Simulation summary

Crystal, Space group, Case, Functional, Calculated electronic band gap [eV], measured
LiSi2N3, Pna21, -, hybrid DFT (HSE06), 6.27, "LiSi2N3 (Cmc21): optical gap 6.4 eV (the energy of exciton creation, at an unstated temperature, by diffuse reflectance)"
MgBe2N2, P-3m1, under 1.5 GPa pressure, AM05, 4.02, -
cubic Laves phase lanthanum dialuminide, -, -, DFT (PBEsol), 0.00, "band gap 0 eV (a metal, no gap)"
CsBa2InPa2O9, P3m1, -, hybrid DFT (HSE06), 5.03, -
Ag2CdO2, P41212, -, hybrid DFT (HSE06), 1.12, -
Pb2SSe, P3m1, -, DFT (PBEsol), 1.06, "PbS0.5Se0.5 (alloy, Fm-3m): band gap 0.33 eV (300 K)"
Bi2FeO2F4, Cmce, -, r²SCAN+U, 0.76, -
BaBeB2O5, C2, -, hybrid DFT (HSE06), 6.98, -
In4P3As, R-3m, (10-10) plane strained biaxially by -1.6%, DFT (r2SCAN), 0.00, -
NaCl (sodium chloride), -, -, GW (G0W0 from PBE), 8.13, band gap 8.5 eV (NaCl type)
hexagonal Bi2Ge2Te5, P-3m1, -, r²SCAN+rVV10, 0.00, -
B1 barium selenide, -, -, LDA+SOC, 1.64, "band gap 3.42 eV (NaCl type, single crystal, 2 K, indirect, X conduction band to Γ valence band)"